Computed values

Q: What does r2SCAN+rVV10 give for 1T-PdTe2?
A: The highest phonon frequency is 182 cm-1, the mean phonon frequency is 118 cm-1, the Debye temperature of the mean phonon frequency is 225 K, the widest phonon gap is 28 cm-1, the zero point energy is 21.9 meV/atom and the isochoric specific heat at 298 K is 0.201 J/(g K).
In the lab, it shows a Debye temperature of 207 K (CdI2-type 1T, single crystal, calorimetric, specific heat).

Q: What does r2SCAN give for CaO2 [Pna2_1, no. 33]?
A: The highest phonon frequency is 888 cm-1, the mean phonon frequency is 334 cm-1, the Debye temperature of the mean phonon frequency is 640 K, the widest phonon gap is 373 cm-1, the zero point energy is 62.1 meV/atom and the isochoric specific heat at 298 K is 0.830 J/(g K).

Task: estimate the r2SCAN result for orthorhombic OsB2 [Pmmn, no. 59].
Answer: highest phonon frequency 860 cm-1, mean phonon frequency 471 cm-1, Debye temperature of the mean phonon frequency 903 K, widest phonon gap 204 cm-1, zero point energy 87.5 meV/atom and isochoric specific heat at 298 K 0.228 J/(g K)
Experiment gives it a Debye temperature of 539 K (orthorhombic OsB2 type, calorimetric, heat capacity).

Q: What does r2SCAN+rVV10 give for wurtzite CuI?
A: The highest phonon frequency is 160 cm-1, the highest longitudinal phonon frequency at gamma is 156 cm-1, the mean phonon frequency is 106 cm-1, the Debye temperature of the mean phonon frequency is 203 K, the widest phonon gap is 0 cm-1 and the zero point energy is 19.7 meV/atom.
Experimentally, CuI (phase not stated) has a zone-centre LO phonon of 151 cm⁻¹ (40 K). Experimentally, CuI (zincblende, F-43m) has a Debye temperature of 181 K.

Task: estimate the r2SCAN result for MgAgAs-type ErPtSb.
Answer: highest phonon frequency 175 cm-1, highest longitudinal phonon frequency at gamma 152 cm-1, mean phonon frequency 118 cm-1, Debye temperature of the mean phonon frequency 226 K, widest phonon gap 0 cm-1 and zero point energy 21.9 meV/atom

Q: What does r2SCAN give for Nb2O5 [P212121]?
A: The highest phonon frequency is 968 cm-1, the highest longitudinal phonon frequency at gamma is 968 cm-1, the mean phonon frequency is 383 cm-1, the Debye temperature of the mean phonon frequency is 735 K, the widest phonon gap is 72 cm-1 and the zero point energy is 71.2 meV/atom.

Q: What does r2SCAN+rVV10 give for Ag2FeSnSe4 [Pmn2_1, no. 31] (remark: may be too low, without LO-TO splitting)?
A: The highest phonon frequency is 252 cm-1.

Q: What does r2SCAN give for Cs3NpO4(OH)2·3H2O [C2/c, no. 15]?
A: The highest phonon frequency is 3716 cm-1, the highest longitudinal phonon frequency at gamma is 3716 cm-1, the mean phonon frequency is 800 cm-1, the Debye temperature of the mean phonon frequency is 1535 K, the widest phonon gap is 1255 cm-1 and the zero point energy is 148.8 meV/atom.

Q: What does r2SCAN+rVV10 give for BiSbTe3 [P2/m, no. 10]?
A: The highest phonon frequency is 162 cm-1, the mean phonon frequency is 84 cm-1, the Debye temperature of the mean phonon frequency is 162 K, the widest phonon gap is 0 cm-1, the zero point energy is 15.7 meV/atom and the isochoric specific heat at 298 K is 0.172 J/(g K).

Q: What does r2SCAN give for YAg2ScO4 [P-3m1, no. 164]?
A: The highest phonon frequency is 665 cm-1, the highest longitudinal phonon frequency at gamma is 665 cm-1, the mean phonon frequency is 290 cm-1, the Debye temperature of the mean phonon frequency is 555 K, the widest phonon gap is 0 cm-1 and the zero point energy is 53.8 meV/atom.

Task: estimate the r2SCAN+rVV10 result for Cd2ZnTe2Se [Cmc2_1, no. 36].
Answer: highest phonon frequency 223 cm-1, highest longitudinal phonon frequency at gamma 223 cm-1, mean phonon frequency 117 cm-1, Debye temperature of the mean phonon frequency 225 K, widest phonon gap 0 cm-1 and zero point energy 21.8 meV/atom

Q: What does r2SCAN give for La6MnSn2S14 [P3, no. 143]?
A: The highest phonon frequency is 401 cm-1, the highest longitudinal phonon frequency at gamma is 401 cm-1, the mean phonon frequency is 180 cm-1, the Debye temperature of the mean phonon frequency is 346 K, the widest phonon gap is 34 cm-1 and the zero point energy is 33.5 meV/atom.